Sr2Mg4Ag3Zn (space group P-4m2)
functional: r2SCAN meta-GGA
interband ε2 at 0.5 eV: 99
interband ε2 at 0.75 eV: 58
interband ε2 at 1 eV: 42
interband ε2 at 1.25 eV: 21
interband ε2 at 1.5 eV: 14
interband ε2 at 2 eV: 6.2

Cs3RbBr4F4 (space group Amm2)
functional: GGA-PBEsol
G_Hill: 7.74 GPa
E_Hill: 20.56 GPa
highest zone-center phonon frequency of the computed cell: 286.2 cm^-1
excess enthalpy over a mechanical mixture of I4/mmm RbBrF and I4/mmm CsBrF: 4.257 meV/atom
Poisson's ratio (Voigt–Reuss–Hill average): 0.328
longitudinal sound speed in the polycrystalline material: 2.689 km/s

NiCoSn8 (space group C222), on the lattice of NiAuSn8
functional: GGA-PBEsol
density of states within about 0.2 eV of the Fermi energy: 0.516 states/eV per atom

KMg2ReN4 (space group Pmn21)
functional: r2SCAN meta-GGA
convex hull distance ΔE_hull: 0.0 meV/atom
atomisation energy per atom: 4.57 eV/atom
volumetric mass density: 4.68 g/cc
E_form (SOC): -0.695 eV/atom

V9Ir (space group C2/m)
functional: r2SCAN meta-GGA
unscreened Drude plasma energy: 4.79 eV
minimum unscreened plasma energy over polarizations: 4.52 eV
lowest plasmon excitation energy: 10.89 eV
localised surface plasmon Q factor (−ε1/ε2) for 633 nm light: 0.06
solar absorptivity of the opaque material: 36 %
T_vis of a 10 nm film: 17 %

defect chalcopyrite HgIn2Te4
functional: optB88-vdW
atomic volume: 36 Å3/atom
experimental value: volume 33.81 Å³/atom (diffraction)

EuCd2I6 (space group P-31m), temperature: 300
functional: r²SCAN+rVV10
remark: without scattering by spins
phonon thermal conductivity κph in the direction where it is highest, from the Boltzmann equation with r2SCAN at 300 K: 0.78 W/m-K
average lattice thermal conductivity κL at 300 K without isotope scattering (Boltzmann transport equation, r2SCAN): 0.63 W/m-K
BTE-calculated LTC along the a axis at 300 K using r2SCAN: 0.78 W/m-K
κph(300 K) parallel to b from the Peierls–Boltzmann equation at the r²SCAN level: 0.78 W/m-K
c-axis κ_lat at 300 K from first-principles Boltzmann transport (r²SCAN): 0.33 W/m-K

TaWMoP3 (space group R3)
functional: GGA-PBEsol
formation energy: -0.8 eV/atom

CdS(110) [F-43m] on top of AlInAs2(100) [P-4m2] [zincblende (110)]
functional: r²SCAN+rVV10
interface separation work (W_sep): 1.56 J m⁻²
minimum film–substrate interatomic distance: 2.31 Å
interface dipole: -0.12 eV

FeTaSe4 (space group P2/m)
functional: r²SCAN+rVV10
Fe-3d N(EF) per eV per Fe atom: 0.16
Ta-5d N(EF) per eV per Ta atom: 0.46
Se-4p N(EF) per eV per Se atom: 0.17

C20H16CoN6O10 (space group P-1)
functional: r²SCAN+rVV10
calculated band gap: 1.9 eV

Sr2YCu2CoO7 (space group Fmmm)
functional: r²SCAN+U
total magnetic moment per atom: 0.3 Bohr magnetons per atom